crystal	symmetry	system	measured	method	remark	result
Na₂PbInCl₅	Cmc2₁	-	-	r2SCAN+rVV10	-	number of 3p electrons per chlorine atom in filled states 5.6; mean energy of the filled chlorine 3p states measured from the valence band edge -2.41 eV
BiGaTeO₆	P312	bismuth monovacancy, in the growth limit that most favours this defect	-	r2SCAN with HSE06 band edges	-	charge-state +1 formation energy (EF at the VB maximum) 6.17 eV; charge-state -2 formation energy (EF at the VB maximum) 7.57 eV; charge-state -3 formation energy (EF at the VB maximum) 8.30 eV
Cu2VO4(OH)	P212121	-	-	r2SCAN+U	-	energy above the ground-state hull 0.0 meV/atom; mass per unit volume 4.44 g/cm3
Zn5Al2S8	C2	element: S	-	r2SCAN, with a core hole	-	mean S 2p3/2 core-level binding energy from core-hole calculations 160.99 eV; maximum S 2p3/2 BE difference between sites 1.10 eV
monoclinic zirconium(IV) oxide	-	interstitial tantalum diffusion, charge state +5	-	r2SCAN	The lowest form's or the saddle's largest moves, in the smaller cell and then in HSE06, add up to over 0.8 Å, so HSE06's value is less sure	migration barrier along [1 0 1] 2.09 eV; (0 1 0) in-plane migration barrier (upper bound) 2.38 eV; upper limit on E_mig for 3D diffusion 2.46 eV
AuBe	P2₁3	-	volume 12.71 Å³/atom (diffraction)	r2SCAN	-	volume per atom 13 Å3/atom
Sn₃GeSi	R3m	-	-	PBEsol	-	min. optical phonon freq. at Γ (imag. as negative) 28.55 cm^-1
Ge2STe	R3m	-1.5% biaxial strain in the (0001) plane	-	PBEsol	-	perpendicular strain ε⊥ along the (0001) normal 1.605 %